DFT results

At the PET-MAD-S 1.6 (machine-learned potential) level, Ba6SnS8 (space group Fm-3m) shows a volume per atom of 34 A^3/atom.
According to r2SCAN+rVV10, BaSrIrCu (space group R3m) has a volume per atom of 32 A^3/atom.
At the HSE06 level, B2 cadmium(II) oxide (at 3 GPa) shows a volume per atom of 12 A^3/atom. Experimentally, CdO (Fm-3m) at ambient pressure has a volume of 12.94 Å³/atom (diffraction).
At the r2SCAN+U+rVV10 level, K2PbMnBr6 (space group R-3) shows a volume per atom of 33 A^3/atom.
According to r2SCAN, L21 Pd2ZrAl has a volume per atom of 17 A^3/atom.
At the r2SCAN level, CaLa2Mg3 (space group P4/mmm) shows a volume per atom of 32 A^3/atom.
According to r2SCAN, Sc3FeB7 (space group Cmcm) has a volume per atom of 10 A^3/atom.
At the r2SCAN level, CaRhPtO6 (space group P312) shows a volume per atom of 13 A^3/atom.
According to PBE+D3, ferroelectric strontium bismuth niobate has a volume per atom of 14 A^3/atom. When it is measured, the volume is 13.53 Å³/atom (diffraction).
At the r2SCAN level, Ca3Ce2PaP6 (space group C2/m) shows a volume per atom of 25 A^3/atom.
According to PET-OMat-S (machine-learned potential), Y2AuMg (space group Fm-3m) has a volume per atom of 25 A^3/atom.
According to r2SCAN, YFe4Si2 (space group Pnnm) has a volume per atom of 14 A^3/atom.
At the rev-vdW-DF2 level, Y2Pt5Si2 (space group P4/mmm) shows a volume per atom of 17 A^3/atom.
According to SevenNet-0 (machine-learned potential), CaCoNiSi2 (space group I-4m2) has a volume per atom of 15 A^3/atom.
At the r2SCAN level, La2S6O21 (space group P-1) shows a volume per atom of 14 A^3/atom.
According to r2SCAN, AgNb3O8 (space group P21/c) has a volume per atom of 13 A^3/atom. In experiments on AgNb3O8 (Ibam), the volume is 11.16 Å³/atom (diffraction).
At the r2SCAN+rVV10 level, RbYPuCl6 (space group P-31c) shows a volume per atom of 33 A^3/atom.
According to MS2, NaGaO2 (sodium gallate) (space group R-3m) has a volume per atom of 12 A^3/atom. In experiments on NaGaO2 (Pna21), the volume is 13.12 Å³/atom (diffraction).
At the r2SCAN+rVV10 level, CmI2Cl (space group C2/m) shows a volume per atom of 42 A^3/atom.
According to r2SCAN, In4SiS8 (space group F-43m) has a volume per atom of 22 A^3/atom.
At the r2SCAN+rVV10 level, SbTeSe4 (space group P2/m) shows a volume per atom of 27 A^3/atom.
At the r2SCAN+rVV10 level, RbVCl6 (space group C2/m) shows a volume per atom of 28 A^3/atom.
At the r2SCAN+rVV10 level, SbSI (antimony sulfide iodide) (space group Pnma) shows a volume per atom of 33 A^3/atom. Measurements on it find a volume of 29.49 Å³/atom (diffraction).
At the r2SCAN level, CaTi2SnO6 (space group Amm2) shows a volume per atom of 13 A^3/atom.
According to r2SCAN, ZnSiO3 (zinc metasilicate) (space group R3c) has a volume per atom of 8 A^3/atom. Experimentally, ZnSiO3 (C2/c) has a volume of 11.05 Å³/atom (diffraction).
According to Stillinger-Weber (force field), Cd3Hg2ZnTe6 (space group P3m1) (+2.4% biaxial strain in the (0001) plane) has a volume per atom of 34 A^3/atom.
According to r2SCAN, Li5ScCl8 (space group Cmmm) has a volume per atom of 20 A^3/atom.
At the r2SCAN level, ZrNi2Sb (space group P63/mmc) shows a volume per atom of 16 A^3/atom.
At the r2SCAN level, BeMg4Se5 (space group I-4) shows a volume per atom of 24 A^3/atom.
According to HSEsol, Zr2N (space group I41/amd) (+1.5% biaxial strain in the (001) plane) has a volume per atom of 16 A^3/atom.
At the r2SCAN level, Mg2InSi (space group P21/m) shows a volume per atom of 21 A^3/atom.
At the r2SCAN0 level, MnO (manganese monoxide) (space group Cmc21) (-1% biaxial strain in the (001) plane) shows a volume per atom of 13 A^3/atom. Experiment gives unstrained MnO (Fm-3m) a volume of 10.99 Å³/atom (diffraction).